Simulation summary

Calculations on a substitutional arsenic impurity at the sulfur site (As_{S}) in silver copper tin sulfide (Ag2CuSnS4) (I-4, #82) (doped with 25% arsenic) with SG4 yield an electronic density of states near the Fermi level (within about 0.4 eV) of 0.519 states/eV per atom. Calculations on the Ca-Pt-Al compound CaPt2Al4 (Pnma, #62) with r2SCAN meta-GGA yield a D(E_F) of 0.35 per eV per atom. With rSCAN, we obtain for C2H10N2OSe3W (P21/c, #14) (constrained to the C2H10N2OS3W lattice) a calculated smallest valence-to-conduction band gap at the same k-point of 2.228 eV. Calculations on In0.6875Al0.3125P/Al0.0625Ga0.9375As on GaAs(001) with HSE06 + spin-orbit coupling yield an electron barrier from In0.6875Al0.3125P into Al0.0625Ga0.9375As of -0.256 eV, a hole barrier from In0.6875Al0.3125P into Al0.0625Ga0.9375As of -0.507 eV, a calculated band gap E_g of In0.6875Al0.3125P of 2.137 eV and a calculated band gap E_g of Al0.0625Ga0.9375As of 1.373 eV. Calculations on V5W3Pd4 (I4mm) (I4mm order with 50% unlike pairs) with HSE06 hybrid DFT yield an electronic density of states near the Fermi level (within about 0.4 eV) of 0.507 states/eV per atom. Calculations on Y2Pd15Ag2 (R-3m) with r2SCAN meta-GGA yield a CIE L* of 80, a CIELAB a* of 2, a b* (CIELAB color) of 2 and a C* of 3. With r2SCAN meta-GGA, we obtain for Y2Ni3Ga (P63/mmc) an atomic volume of 16.0 Å³ per atom. Calculations on the Zr-Ir-In compound Zr2Ir3In2 (R-3m, #166) with DFT (PBEsol) yield a lowest optical phonon frequency at Γ (imaginary shown as negative) of 71.88 cm-1. Calculations on ScHf (P-6m2) with r2SCAN meta-GGA yield a crystallographic density D_x of 8.00 g/cm^3, a formation energy with respect to competing phases of 39 meV per atom, an E_coh per atom of 5.16 eV per atom and a DOS at E_F of 1.12 per eV per atom. With r2SCAN meta-GGA, we obtain for LiCu2Ge (Fm-3m) an atomic volume of 12.4 Å³ per atom. Experiment gives it a volume of 12.78 Å³/atom (diffraction). Calculations on ordered Cd0.5Zn0.5Te (I-42d, #122) (temperature: 300 K) with r2SCAN+rVV10 yield a lattice contribution to the thermal conductivity parallel to a of 5.5 W/m·K, a lattice thermal conductivity along [010] of 5.5 W/m·K and a κ_L,c of 5.0 W/m·K. Experimentally, Cd0.5Zn0.5Te (alloy, F-43m) has a thermal conductivity of 2.473 W/(m K) (295 K, photopyroelectric diffusivity and effusivity). Calculations on CsRu2Sb2 (I4/mmm) with r2SCAN+rVV10 yield a net spin moment of 0.00 μB/atom. With r2SCAN meta-GGA, we obtain for the Y-Co-Al compound Y2CoAl3 (R-3m, #166) a second-order elastic constant C11 of 171 GPa, a second-order elastic constant C12 of 49.1 GPa, a second-order elastic constant C13 of 41.0 GPa, a second-order elastic constant C33 of 168 GPa, a second-order elastic constant C44 of 59.7 GPa and a second-order elastic constant C14 of -0.1 GPa. Calculations on Zr2Fe3Rh (P63/mmc) with r2SCAN meta-GGA yield a d_NN(Fe–Fe) of 2.42 Å, a minimum Fe–Rh interatomic distance of 2.59 Å and a minimum Zr–Rh interatomic distance of 2.94 Å. With r2SCAN+rVV10, we obtain for Pt(100) [Fm-3m] on a CdCl2(0001) [R-3m] substrate (remark: this method failed a lab check: work of separation) an ideal work of separation of 0.418 J m-2. Calculations on Mn3Zn (P4/mmm) with r2SCAN + spin-orbit coupling yield a spin magnetisation of 0.75 T.